Simulation summary

crystal & symmetry & system & method & result & measured \\
\hline
CuSi$_{2}$P$_{2}$ & No. 8 & - & r2SCAN meta-GGA & net magnetization 0.00 Bohr magnetons per atom & - \\
BaMo(PO4)2 & C2/m & - & HSE06 hybrid DFT & calculated band-gap energy 1.72 eV & - \\
ferroelectric LiTaO3 & R3c & - & GGA-PBEsol & static dielectric constant ε$_{0}$ 40.4 & static permittivity 43 (300 K, at 1 MHz) \\
L10 AuPd & - & - & GGA-PBEsol & bulk modulus 193 GPa & - \\
L12 Cu$_{3}$Au & No. 221 & - & GGA-PBEsol & formation energy -0.05 eV atom⁻¹ & formation enthalpy -26.8 kJ/mol (L12) \\
β-NiZn & Pm-3m & on the lattice of NiAl & GGA-PBE & density of states N(E) averaged over approximately E$_{F}$ ± 0.2 eV 0.590 states/eV per atom; average Fermi velocity 4.529 10⁵ m/s; highest spin moment of any atom 0.000 Bohr magnetons & - \\
TaSi2C3 & I-4m2 & - & DFT-LDA & density of states N(E) averaged over approximately E$_{F}$ ± 0.2 eV 0.354 states/eV per atom; VRH shear modulus G 83.10 GPa; isotropic Young's modulus in the Voigt–Reuss–Hill (VRH) scheme 221.2 GPa; C11 406.9 GPa; C12 78.50 GPa; C13 164.8 GPa & - \\
MgZnO2 & P3m1 & +1.5% biaxial strain in the (0001) plane & GGA-PBEsol & volume 11.9 Å3/atom & - \\
PbLi$_{2}$GeS$_{4}$ & No. 121 & - & r2SCAN meta-GGA & crystal density 4.18 g/cc; signed distance to the hull of all other phases (positive above) -14 meV per atom; cohesive energy E$_{c}$ 3.66 eV atom⁻¹ & density 4.244 g/cm³ (tetragonal, 173 K, calculated from X-ray cell) \\
In$_{3}$PAs$_{2}$ & No. 119 & - & HSE06 hybrid DFT & calculated band-gap energy 0.69 eV & In3PAs2 (alloy, F-43m): band gap 0.7 eV (0 K, transmission edge and photoluminescence) \\
AuCl & No. 141 & - & HSE06 hybrid DFT & calculated band-gap energy 2.38 eV & - \\
Pa$_{2}$InBa$_{2}$CsO$_{9}$ & No. 164 & - & r2SCAN meta-GGA & calculated minimum direct energy gap 3.52 eV & - \\